Computed values

W3Te4 (space group P63/m), -3% uniaxial strain along [1-100] by r²SCAN (remark: without LO-TO splitting) -> highest optical phonon frequency at Γ 209 1/cm
Cu2GaBS4 (space group I-4), boron vacancy defect, at the allowed chemical potentials that minimize its formation energy by r²SCAN with HSE06 band edges -> defect formation energy of the -3 charge state for EF at the valence band edge 5.81 eV
Sr2Pd (space group Pnma) by r²SCAN -> cell volume per atom 32.7 Å³/atom
Cu3Sn (space group Pm-3m) by HSE06 -> theoretical band-gap energy 0.00 eV [experiment: Cu3Sn (Cmcm): band gap 0 eV (metallic, no gap)]